MgO, under uniaxial strain of -0.8% in the [001] direction; rev-vdW-DF2; V/N: 9 Å3/atom [experiment: unstrained MgO (Fm-3m): volume 9.34 Å³/atom (diffraction)]
MgMnF6 (space group Fm-3m); DFT-PBE; V/N: 14 Å3/atom
Cs₂Bi₂ZnS₅ (space group Pnma); r²SCAN+rVV10; V/N: 29 Å3/atom
K₃CdAsTe (space group Pmc2₁); DFT-r2SCAN; V/N: 34 Å3/atom
BaAg2SnS4 (space group I-42m); DFT-HSE06; V/N: 25 Å3/atom [experiment: BaAg2SnS4 (I222): volume 24.78 Å³/atom (diffraction)]
ZrTiC (space group R3m); MACE-MPA-0 (machine-learned potential); V/N: 15 Å3/atom
LaAgSb₂ (space group P4/nmm), at 2 gigapascals; PET-OMAD-S (machine-learned potential); V/N: 25 Å3/atom
WMoCGe (space group P3m1); MACE-MPA-0 (machine-learned potential); V/N: 13 Å3/atom